With HSE06+BSE, we obtain for rhombohedral YOCl a binding energy E_bind of the lowest momentum-direct exciton of 1.181 eV and a refractive index at λ = 589 nm from the Bethe–Salpeter equation of 1.923. Calculations on orthorhombic Mg2MoO5 [Cmcm, #63] with HSE06+BSE yield a binding energy E_bind of the lowest momentum-direct exciton of 1.361 eV and an energy of the lowest optically active exciton of 2.668 eV. With HSE06+BSE, we obtain for orthorhombic AlTaO4 [Cmmm, #65] a binding energy E_bind of the lowest momentum-direct exciton of 0.627 eV and a refractive index at λ = 589 nm from the Bethe–Salpeter equation of 2.157. Calculations on tetragonal BeCN2 [I-42d, #122] (+1.5% isotropic strain within the (001) plane) with HSE06+BSE yield a binding energy E_bind of the lowest momentum-direct exciton of 1.108 eV, an energy of the lowest optically active exciton of 5.009 eV and a refractive index at λ = 589 nm from the Bethe–Salpeter equation of 1.967. With HSE06+BSE, we obtain for C8H16N2O8S2 [P-1] (-1% uniaxial strain along [001]) a binding energy E_bind of the lowest momentum-direct exciton of 2.920 eV. Calculations on n-decane (C10H22) with HSE06+BSE yield a binding energy E_bind of the lowest momentum-direct exciton of 1.729 eV, an energy of the lowest optically active exciton of 6.883 eV and a refractive index at λ = 589 nm from the Bethe–Salpeter equation of 1.691. Calculations on monoclinic ordered Sn0.5Si2.5N4 [Pm, #6] with G0W0+BSE yield a binding energy E_bind of the lowest momentum-direct exciton of 0.590 eV, an energy of the lowest optically active exciton of 4.662 eV, an optical reflectance for 589 nm light of 13.37 % and a refractive index at a wavelength of 589 nm of 2.153. Calculations on rhombohedral CIN [R3m, #160] with HSE06+BSE yield a binding energy E_bind of the lowest momentum-direct exciton of 2.088 eV, an energy of the lowest optically active exciton of 3.768 eV and a refractive index at λ = 589 nm from the Bethe–Salpeter equation of 1.954. With HSE06+BSE, we obtain for trigonal LaYO3 [P3m1, #156] (-2.25% isotropic strain within the (0001) plane) (remark: doubtful) a binding energy E_bind of the lowest momentum-direct exciton of 0.682 eV, an energy of the lowest optically active exciton of 5.336 eV and a refractive index at λ = 589 nm from the Bethe–Salpeter equation of 2.192. With G0W0+BSE, we obtain for wolframite-type ScTaO4 (-3% [010] uniaxial strain, lateral dimensions fixed) a binding energy E_bind of the lowest momentum-direct exciton of 0.683 eV and a refractive index at λ = 589 nm from the Bethe–Salpeter equation of 2.209. Calculations on tetragonal SrMg2Hf2O7 [I4/mmm, #139] with HSE06+BSE yield a binding energy E_bind of the lowest momentum-direct exciton of 0.652 eV, an energy of the lowest optically active exciton of 5.242 eV and a refractive index at λ = 589 nm from the Bethe–Salpeter equation of 1.962. Calculations on monoclinic CO2 [C2, #5] (-3% isotropic strain within the (001) plane) with HSE06+BSE yield a binding energy E_bind of the lowest momentum-direct exciton of 1.779 eV, an energy of the lowest optically active exciton of 8.396 eV and a refractive index at λ = 589 nm from the Bethe–Salpeter equation of 1.707. As measured, unstrained CO2 (solid, Pa-3) has a refractive index of 1.41 (at 589 nm). Calculations on CsNaSeF6 [P312] (+2% biaxial strain in the (0001) plane, other dimensions held) with HSE06+BSE yield a binding energy E_bind of the lowest momentum-direct exciton of 2.471 eV, an energy of the lowest optically active exciton of 3.337 eV and a refractive index at λ = 589 nm from the Bethe–Salpeter equation of 1.617. With HSE06+BSE, we obtain for C2H3N [P21/c] (at 1.5 GPa) a binding energy E_bind of the lowest momentum-direct exciton of 3.454 eV, an energy of the lowest optically active exciton of 6.165 eV and a refractive index at λ = 589 nm from the Bethe–Salpeter equation of 1.688. Measurements on C2H3N (P21/c) find a refractive index of 1.459 (film, at 670 nm, 140 K, two-laser interferometry). With HSE06+BSE, we obtain for the (010) facet of orthorhombic MgTe2 [Pnnm, #58] (film thickness 7.0 Å) a binding energy E_bind of the lowest momentum-direct exciton of 0.541 eV. Calculations on rhombohedral La2ScAlO6 [R-3, #148] with HSE06+BSE (remark: doubtful) yield a binding energy E_bind of the lowest momentum-direct exciton of 0.671 eV, an energy of the lowest optically active exciton of 5.388 eV and a refractive index at λ = 589 nm from the Bethe–Salpeter equation of 2.118. With HSE06+BSE, we obtain for Al2Ti2O7 [C2/c] (at 3 GPa) a binding energy E_bind of the lowest momentum-direct exciton of 1.556 eV, an energy of the lowest optically active exciton of 3.942 eV and a refractive index at λ = 589 nm from the Bethe–Salpeter equation of 2.045. Calculations on orthorhombic LiAl2TaO6 [Pnnm, #58] with HSE06+BSE yield a binding energy E_bind of the lowest momentum-direct exciton of 1.095 eV, an energy of the lowest optically active exciton of 4.820 eV and a refractive index at λ = 589 nm from the Bethe–Salpeter equation of 2.047. With HSE06+BSE, we obtain for ZnSnF6 [R-3] (+1.5% biaxial strain in the (0001) plane) a binding energy E_bind of the lowest momentum-direct exciton of 1.225 eV and a refractive index at λ = 589 nm from the Bethe–Salpeter equation of 1.546. Calculations on monoclinic ordered BaN3Br0.5Cl0.5 [Pm, #6] with HSE06+BSE yield a binding energy E_bind of the lowest momentum-direct exciton of 2.476 eV, an optical reflectance for 589 nm light of 10.38 % and a refractive index at a wavelength of 589 nm of 1.950. With HSE06+BSE, we obtain for perovskite YScO3 a binding energy E_bind of the lowest momentum-direct exciton of 0.601 eV, an energy of the lowest optically active exciton of 5.696 eV, an energy at which optical absorption first reaches 10 per micrometre of 5.600 eV, an optical reflectance for 589 nm light of 13.15 % and a refractive index at a wavelength of 589 nm of 2.138. With HSE06+BSE, we obtain for orthorhombic ZrSiO4 [Pnc2, #30] (same cell size and shape as TiSiO4) a binding energy E_bind of the lowest momentum-direct exciton of 0.675 eV, an energy of the lowest optically active exciton of 5.566 eV and a refractive index at λ = 589 nm from the Bethe–Salpeter equation of 2.044. When unstrained ZrSiO4 (zircon, I41/amd) is measured, the refractive index is 1.95 (average). Calculations on tetragonal Rb2MgMnF6 [P4/mmm, #123] (+1% isotropic strain within the (001) plane) with HSE06+BSE (remark: not the ground state) yield a binding energy E_bind of the lowest momentum-direct exciton of 2.027 eV and a refractive index at λ = 589 nm from the Bethe–Salpeter equation of 1.469. With HSE06+BSE, we obtain for Ag2CaPbCl6 [R3] a binding energy E_bind of the lowest momentum-direct exciton of 0.744 eV and a refractive index at λ = 589 nm from the Bethe–Salpeter equation of 2.071. With HSE06+BSE, we obtain for β-HfNCl a binding energy E_bind of the lowest momentum-direct exciton of 0.629 eV and a refractive index at λ = 589 nm from the Bethe–Salpeter equation of 2.254. Calculations on tetragonal Mg7MnO8 [P4/mmm, #123] (uniaxial strain ∥ [110]: -0.5%) with HSE06+BSE yield a binding energy E_bind of the lowest momentum-direct exciton of 0.853 eV, an optical reflectance for 589 nm light of 7.744 % and a refractive index at a wavelength of 589 nm of 1.771. With HSE06+BSE, we obtain for rhombohedral Ag2PbGeCl6 [R3, #146] a binding energy E_bind of the lowest momentum-direct exciton of 0.797 eV and a refractive index at λ = 589 nm from the Bethe–Salpeter equation of 2.185. With HSE06+BSE, we obtain for orthorhombic TaO2F [Imma, #74] a binding energy E_bind of the lowest momentum-direct exciton of 0.573 eV, an energy of the lowest optically active exciton of 3.605 eV and a refractive index at λ = 589 nm from the Bethe–Salpeter equation of 2.118. Calculations on a two-dimensional structure of trigonal InSbSe3 [P3m1, #156] (layer number N = 1) with HSE06+BSE yield a binding energy E_bind of the lowest momentum-direct exciton of 0.332 eV and an energy of the lowest optically active exciton of 1.476 eV. Calculations on triclinic CsRb2GaF6 [P-1, #2] with HSE06+BSE yield a binding energy E_bind of the lowest momentum-direct exciton of 1.887 eV, an energy of the lowest optically active exciton of 6.704 eV and a refractive index at λ = 589 nm from the Bethe–Salpeter equation of 1.524. Calculations on α-N [Pa-3, #205] with HSE06+BSE yield a binding energy E_bind of the lowest momentum-direct exciton of 6.441 eV and a refractive index at λ = 589 nm from the Bethe–Salpeter equation of 1.395. Measurements on N2 (Pa-3) find a refractive index of 1.252 (film, at 670 nm, 19 K, two-angle laser interferometry). With HSE06+BSE, we obtain for rhombohedral CsK2InCl6 [R3, #146] a binding energy E_bind of the lowest momentum-direct exciton of 1.993 eV, an energy of the lowest optically active exciton of 3.776 eV and a refractive index at λ = 589 nm from the Bethe–Salpeter equation of 1.728.